DFT results

| crystal | symmetry | case | functional | remark | magnetic moment [μB per atom] | observed |
|---|---|---|---|---|---|---|
| KCuAsO4 | I-4 | - | r²SCAN+U | - | 0.1 | - |
| Nb₅Rh₆Sn | No. 65 | - | r2SCAN meta-GGA | - | 0.0 | - |
| Ag₂F₆Rh | No. 136 | - | r2SCAN meta-GGA | - | 0.1 | - |
| Mn₂SnTi | No. 225 | - | r2SCAN meta-GGA | - | 1.3 | - |
| CuLaMnSi₂ | No. 119 | - | r2SCAN meta-GGA | - | 0.8 | - |
| CoSn(SO4)2 | P-1 | - | r²SCAN+U | - | 0.0 | - |
| HNpO | No. 166 | - | r2SCAN meta-GGA | - | 0.0 | - |
| BaMg₆Zn₄ | No. 187 | - | r2SCAN meta-GGA | - | 0.0 | - |
| perovskite LaO₃Ti | No. 62 | - | r²SCAN+U | - | 0.0 | LaO3Ti (phase not stated): saturation moment per atom 0.0014 μB (polycrystal, 4.2 K, weak ferromagnet, approximate value) |
| Ce₂Rb₃S₆Sn | No. 12 | - | r²SCAN+rVV10 | - | 0.0 | - |
| GdPaTe₄ | No. 44 | - | r²SCAN+rVV10 | - | 1.4 | - |
| Ba2Mn2O5 | Ama2 | - | r²SCAN+U | - | 0.0 | - |
| As₆Cu₄N₁₂O | No. 217 | - | GGA-PBEsol | - | 0.1 | - |
| Ga₆Se₇ | No. 11 | - | r2SCAN meta-GGA | - | 0.0 | - |
| GeSb₄Se₄ | No. 166 | - | r²SCAN+rVV10 | - | 0.0 | - |
| AlCrN₁₆Zr₁₂ | No. 123 | - | r2SCAN meta-GGA | the magnetic order is undecided | 0.1 | - |
| BaBi₂Pd₂ | No. 11 | - | r²SCAN+rVV10 | - | 0.0 | - |
| GeMnS₃ | No. 63 | - | GGA-PBEsol | - | 0.6 | - |
| NiB2O4 | C2/c | - | r²SCAN+U | - | 0.0 | - |
| IrNi₂Si₄V₂ | No. 156 | - | GGA-PBEsol | - | 0.2 | - |
| CuFeCr4S8 | F-43m | - | r2SCAN meta-GGA | - | 0.5 | Fe0.5Cu0.5Cr2S4 (alloy, cation-ordered spinel, F-43m): saturation moment per atom 0.247 μB (298 K, room temperature, not low-temperature saturation, vibrating sample magnetometer) |
| Cu₃Pd₆Sn | No. 11 | - | r2SCAN meta-GGA | - | 0.0 | - |
| AlAu₂La₂ | No. 12 | - | r2SCAN meta-GGA | - | 0.1 | - |
| Co₄CuNiRu₆ | No. 156 | - | r2SCAN meta-GGA | - | 0.7 | - |
| Fe₂Pt | No. 227 | - | r2SCAN meta-GGA | - | 2.0 | - |
| CNi₆Sc₂ | No. 123 | - | r2SCAN meta-GGA | - | 0.0 | - |
| CaLiMg₄Pd | No. 63 | - | GGA-PBEsol | - | 0.0 | - |
| FeMn₂Sn | No. 123 | cell parameters taken from Mn₂FeGe | GGA-PBEsol | - | 1.4 | unstrained FeMn2Sn (alloy, P63/mmc): saturation moment per atom 1.045 μB (5 K, neutron powder diffraction) |
| AlAsBeGe₂Te | No. 156 | - | r²SCAN+rVV10 | - | 0.0 | - |
| La₂Nd₂O₅ | No. 12 | - | r2SCAN meta-GGA | 4f moments left out | 0.0 | - |
| Ni7Sn | P-6m2 | - | DFT-LDA | - | 0.2 | - |
| In₂P₄SnZn | No. 82 | - | r²SCAN+rVV10 | - | 0.0 | - |